Simulation summary

WC gives CdTe (biaxially strained by -2% in the (111) plane) a theoretical electronic band gap of 0.63 eV. In experiments on unstrained CdTe (zincblende, F-43m), the band gap is 1.56 eV (300 K). HSE predicts that CuH<sub>2</sub>C<sub>10</sub>O<sub>4</sub>F<sub>12</sub> (space group No. 2) has a theoretical electronic band gap of 3.78 eV. GLLB-SC gives a sheet of NbSe2Cl2 (+2% uniaxial strain in its plane, at right angles to a shortest lattice vector, other dimensions held) a theoretical electronic band gap of 2.11 eV. HSE gives PtS<sub>2</sub> (space group No. 186) a theoretical electronic band gap of 1.56 eV. As measured, PtS2 (P-3m1) has a band gap of 0.7 eV (powder, quoted from Hulliger). HSE gives C21H14N2O2 (space group P-1) a theoretical electronic band gap of 1.83 eV. r2SCAN+rVV10 gives In<sub>3</sub>TmSm<sub>2</sub>Te<sub>6</sub> (space group No. 12) (remark: 4f levels left out) a theoretical electronic band gap of 0.00 eV. HSE predicts that Au(NO2)(NO3)4 (nitryl tetranitratoaurate) (space group P2_1/c, no. 14) has a theoretical electronic band gap of 3.77 eV. r²SCAN gives Sc2ON (space group P4/nmm) a theoretical electronic band gap of 0.00 eV. HSE gives KCaBiBr6 (space group P-31c) a theoretical electronic band gap of 4.62 eV. r2SCAN-L predicts that Rb2NaLiS2 (space group P-4m2) has a theoretical electronic band gap of 3.02 eV. HSE gives Ga<sub>3</sub>PAsSb (space group No. 8) (using the Al<sub>3</sub>PAsSb cell parameters) a theoretical electronic band gap of 1.09 eV. LDA (VWN) gives Pd<sub>2</sub>Co (space group No. 63) a theoretical electronic band gap of 0.00 eV. HSEsol gives AuSr<sub>2</sub>LiO<sub>4</sub> (space group No. 123) a theoretical electronic band gap of 2.97 eV. G₀W₀@PBE predicts that GaN (with r2SCAN cell and atomic positions) has a theoretical electronic band gap of 3.27 eV. When it is measured, the band gap is 3.5 eV (bulk). DSH gives C<sub>4</sub>H<sub>10</sub>N<sub>4</sub>S<sub>2</sub> (space group No. 14) a theoretical electronic band gap of 6.30 eV. HISS predicts that RuCo<sub>3</sub>Sc<sub>4</sub>C<sub>8</sub> (space group No. 121) has a theoretical electronic band gap of 0.00 eV.